DFT results

When conduction-band electrons in erlichmanite (OsS$_2$) is calculated with r2SCAN with spin–orbit coupling (remark: The undoped crystal's own electrons and holes change the coefficient by 10 μV/K or more up to 10¹⁹ per cm³ at 300 K, up to 10¹⁹ at 600 K and up to 10²⁰ at 900 K, and the second set's often at heavier doping and lower temperature too. Those values hang on the gap, and on giving electrons and holes the same relaxation time. r2SCAN usually makes a gap too narrow. HSE06 gives these bands a gap of 0.67 eV), the thermopower at 300 K for a doping level of 1e+18 cm⁻³ is -101 μV/K, the thermopower at 300 K for a doping level of 1e+19 cm⁻³ is -114 μV/K and the thermopower at 300 K for a doping level of 1e+20 cm⁻³ is -38 μV/K.

We ran r²SCAN on InF$_3$ (indium fluoride) (No. 221) and found that its mean atoms-in-molecules (AIM) basin volume for In is 11.0 Å3 and its mean atoms-in-molecules (AIM) basin volume for F is 16.9 Å3.

When Ba$_2$CaWO$_6$ (barium calcium tungsten oxide) (No. 87) is calculated with PBEsol (remark: without LO-TO splitting), the highest optical phonon frequency at Γ is 815 cm^-1. Experiment gives it a highest zone-centre phonon of 834 cm⁻¹ (powder, Raman).

We ran r2SCAN+U on Rb$_3$PuO$_4$ (rubidium plutonium oxide) (No. 13) and found that its mean atoms-in-molecules (AIM) basin volume for Rb is 25.8 Å3, its mean atoms-in-molecules (AIM) basin volume for Pu is 15.6 Å3 and its mean atoms-in-molecules (AIM) basin volume for O is 16.6 Å3.

We ran r2SCAN+rVV10 on Pnma PtGe(001) on Fddd TiSi2(111) and found that its ideal work of separation is 2.48 J/m2, its minimum atom–atom distance between film and substrate is 2.31 Å and its Φ(PtGe) − Φ(TiSi$_2$) is 0.155 eV.

We ran rev-vdW-DF2 on AuS (gold sulfide) (No. 12) ((100) biaxial strain, ε = -1.5%) and found that its total energy per atom referenced to zero strain is 2.282 meV per atom and its ⟨σ$_∥$⟩ (tension positive) is -1.104 GPa.

We ran r2SCAN-L on Zn2Al (P-3m1) and found that its formation energy from the elements is 0.0 eV/atom.

When Sr$_5$SnTe$_6$ (strontium tin telluride) (No. 12) is calculated with r2SCAN+rVV10, the second-order elastic constant C$_{46}$ is 12.6 GPa.

When paraelectric ISSb (No. 62) is calculated with revPBE+D3, the bulk modulus K is 27 GPa.

When Sn incorporated on the Bi sublattice (SnBi) in Bi$_2$ClErO$_4$ (No. 123) (at the chemical potential limit most favorable to the defect) is calculated with r2SCAN with HSE06 band edges, the ΔE$_f$(q = 0) with the Fermi energy at the VBM is 1.23 eV and the ΔE$_f$(q = -1) with the Fermi energy at the VBM is 2.96 eV.

When GeTe$_4$Zr (No. 36) is calculated with r2SCAN+rVV10, the bandgap pressure coefficient α$_P$ is -83.6 meV/GPa, the calculated band gap volume deformation potential is 2.14 eV, the calculated direct-gap volume deformation potential a$_V$ is 2.66 eV and the B is 25.6 GPa.

We ran PBEsol on Zn3S2Te (Imm2) (remark: doubtful) and found that its mean electronic dielectric constant ε$_∞$ is 7.209, its direction-averaged lattice contribution to the thermal conductivity at 300 K is 15.39 W/(m·K), its mean phonon thermal conductivity κ$_{ph}$ at 300 K, excluding phonon-isotope scattering is 16.62 W/(m·K) and its static refractive index n(0) averaged over directions is 2.685.

When ScAl2F9 (P-3m1) is calculated with r2SCAN with spin–orbit coupling, the spin splitting ΔE$_{VB}$ is 0.00 meV, the valence-band spin-splitting constant is 0.00 eV Å, the conduction-band spin splitting is 0.00 meV and the spin-splitting coefficient α for conduction electrons is 0.00 eV Å.

When Ba$_4$ORbSb$_3$ (No. 140) (at 300 kelvin) is calculated with r2SCAN+rVV10, the ω at 50% κ$_{ph}$ accumulation (100 nm grains) is 42 cm^-1 and the ω at 90% κ$_{ph}$ accumulation (100 nm grains) is 115 cm^-1.

We ran r²SCAN on Ag$_2$NiCr$_3$Se$_8$ (silver nickel chromium selenide) (No. 166) and found that its max. phonon frequency is 283 cm^-1, its average phonon frequency is 160 cm^-1, its θ$_D$ (from mean phonon frequency) is 308 K, its maximum phonon gap is 0 cm^-1, its zero-point vibrational energy is 29.8 meV per atom and its mass-specific isochoric heat capacity at 298 K is 0.310 kJ/(kg K).

We ran r2SCAN+rVV10 on a (11$\bar{2}$0)-oriented surface of Ge$_3$S$_2$Te (No. 156) (remark: a learned potential puts a cut that couldn't be used 0.12 J/m² lower) and found that its surface semi-local DFT electron affinity (EA) is 4.08 eV and its surface IE (semilocal DFT) is 4.66 eV.

We ran r²SCAN on the (001) surface of CrFeP (Pnma) (ending in Cr over P) and found that its atom-projected moment m of the Cr atoms closest to the surface is 3.29 μB and its atom-projected moment m of the Fe atoms closest to the surface is 2.32 μB.

We ran r2SCAN+rVV10 with HSE06 band edges on the SrAl$_4$O$_7$(100) [C2/c]/AgLaOS(001) [P4/nmm] heterointerface and found that its E$_v$(SrAl$_4$O$_7$) - E$_v$(AgLaOS) is -2.61 eV and its E$_c$(SrAl$_4$O$_7$) - E$_c$(AgLaOS) is 0.584 eV.

When Al$_2$Se$_4$Te (No. 87) is calculated with r2SCAN+rVV10 shifted to the HSE06 gap, the ordinary refractive index at 589 nm is 3.55 and the real part of the refractive index for E ∥ c at 589 nm is 2.51.

We ran TM on AgSe2O5 (C2/c) (remark: doubtful: it includes the strain energy of another functional's geometry) and found that its formation energy from the elements is -0.6 eV/atom.

When intermetallic Yb$_2$AgAuIn$_4$ (No. 38) is calculated with r2SCAN+SOC, the average volume per atom is 23 Å³ per atom.

When KSbTeSe (P21/c) is calculated with vdW-DF-cx, the average volume per atom is 33 Å³ per atom.

We ran r²SCAN on T-CuLa$_2$O$_4$ (No. 139) and found that its electron effective mass in the ab plane is 1.1 m0.

We ran r2SCAN+U on Rb$_4$Ni$_3$F$_{10}$ (rubidium nickel fluoride) (No. 139) and found that its average Rb Bader charge is 0.90 e, its average Ni Bader charge is 1.49 e and its average F Bader charge is -0.81 e.